Calculated properties

At the LDA level, B2 IrLu shows a V/N of 17.7 Å³/atom. As measured, it has a volume of 18.50 Å³/atom (diffraction).
According to r2SCAN+rVV10, with polar phonons by Feynman's polaron, Na2PbS2 (P-3m1) has a Fröhlich polaron mass for electrons of 0.511 m₀ and a hole large-polaron effective mass of 2.137 m₀.